DFT results

compound, space group, functional, remark, result, expt.
Al2Ga5Mg2, P-1, DFT (r2SCAN), -, shortest Ga–Al distance 2.60 Å; shortest Mg–Ga distance 2.77 Å, -
NbCuO3, R-3, DFT (r2SCAN), -, volume 11.4 Å^3/atom, NbCuO3 (C2/m): volume = 13.54 Å³/atom (diffraction)
TaNiB3, Cmcm, DFT (r2SCAN), -, resistivity–mean free path product along the worst axis 15.7 ×10⁻¹⁶ Ω m², -
TiPdTeO6, P-31c, hybrid DFT (HSE06), -, calculated band gap 3.10 eV, -
Sn4TiZr3O12, R3m, "HSE06, of the electrons alone, at long wavelengths", -, real part of the refractive index 2.295; Δn 0.129, -
Fe2B2O5, P-1, hybrid DFT (HSE06), -, ion-clamped dielectric constant 3.22; real part of the refractive index 1.80; Δn 0.113; reflectivity below the band gap 0.081; high-frequency polarizability α∞ 9.26 Å³ per formula unit, -
Co2Ge, P4/nmm, r2SCAN + SOC, -, total spin magnetisation (μ₀M_spin) 0.77 T, -
HfLaPO6, P312, MACE-MPA-0 (machine-learned potential), without LO-TO splitting, highest optical phonon frequency at Γ 690 1/cm, -
BaSrGa4O8, Imm2, DFT (r2SCAN), -, √⟨u_a²⟩ of Ba at 298 K 0.095 Å; rms displacement u_rms of Ba along [010] at T = 298 K 0.096 Å; u_rms of Ba along c at 298 K 0.125 Å; √⟨u_a²⟩ of Sr at 298 K 0.087 Å; rms displacement u_rms of Sr along [010] at T = 298 K 0.083 Å; u_rms of Sr along c at 298 K 0.092 Å, -
TaTiSi2As2, P4mm, DFT (r2SCAN), -, D(EF) with spin-orbit interaction 0.28 per eV per atom, -
Fe2O3H3Cl, P2_1/c, r2SCAN+U, -, volume 11.4 Å^3/atom, "Fe2O3H3Cl (Pnma): volume = 11.50 Å³/atom (293 K, diffraction)"
Ta2AlGaO8, I-4, DFT (r2SCAN), -, volume 9.8 Å^3/atom, -